- altaite (PbTe): GFN1-xTB (tight binding) atomic volume 30.2 Å^3/atom [lab value: volume = 33.60 Å³/atom (diffraction)]
- LiAg2Ga (space group Fm-3m): r2SCAN atomic volume 15.6 Å^3/atom